crystal; symmetry; case; method; remark; result; measured
In3CuCa3Si2; No. 189; (10-10) facet, 18.7 Å thin film; DFT-r2SCAN; -; density of states within about 0.2 eV of the Fermi level 0.293 states/eV per atom; -
Ta2TiSr3O9; No. 12; -; r²SCAN+U; -; "nearest neighbours (Ta–O) 1.95 Å; nearest neighbours (Ti–O) 1.99 Å; nearest neighbours (Sr–O) 2.79 Å"; -
Cu3MnS4; I-42m; (001) surface, ending in half a plane of Cu over 2 S; DFT-r2SCAN; -; outer atoms move out from slab middle (Cu) -1.99 Å; -
Ta6Ca4O19; No. 197; Ag-on-Ca substitution; the study of a defect (r²SCAN, against HSE06's band edges); -; defect's formation energy in mid-gap, under the growth that favours it 1.28 eV; -
Nb2Ru3Pt3; Pmmm; 99Ru Mössbauer spectrum; DFT-r2SCAN; -; mean isomer shift against Ru metal -0.16 mm/s; -
zinc-blende GaAs; F-43m; Cl on As's site; r²SCAN with HSE06 band edges; further charges may be stable; "zero phonon line (hole capture at charge 0) 0.94 eV; classical barrier to nonradiative capture (hole capture at charge 0) 0.00 eV"; -
InAlS3; Cmc21; -; r²SCAN+rVV10; -; "mean on site force constant (In) 184 N/m; mean on site force constant (Al) 116 N/m; mean on site force constant (S) 141 N/m"; -
Co2TeO3F2; No. 62; 300 K; r²SCAN+U; -; "lattice thermal conductivity (a) 3.6 W/(m K); lattice thermal conductivity (b) 5.6 W/(m K); lattice thermal conductivity (c) 3.3 W/(m K)"; -
C12H6Br4O4S; No. 15; -; r²SCAN+rVV10; -; "electrons per atom (filled shells, S 3p) 1.6; band centre from the valence band top (filled shells, S 3p) -7.37 eV; electrons per atom (filled shells, Br 4p) 5.0; band centre from the valence band top (filled shells, Br 4p) -2.54 eV"; -
ZnCdMg2Se4; No. 8; -; DFT-PBEsol; -; "hole mass (harmonic mean over directions) 0.407 m_e; shear modulus (Hill average) 16.63 GPa; Young's modulus (Hill average) 45.06 GPa; Poisson's ratio (Hill average) 0.355; longitudinal speed of sound in a polycrystal 4.103 km/s"; -
AlCuSe2; No. 156; -; DFT-PBEsol; -; volume 22 Å³/atom; AlCuSe2 (I-42d): volume 21.54 Å³/atom (diffraction)
NpLaNa2O6; No. 14; 237Np Mössbauer effect; DFT-r2SCAN; -; "isomer shift against NpAl2 (Np) -83 mm/s; quadrupole coupling (Np) 21.34 mm/s; field gradient Vzz (Np) 10.9 ×10²¹ V/m²; field gradient's asymmetry (Np) 0.36"; -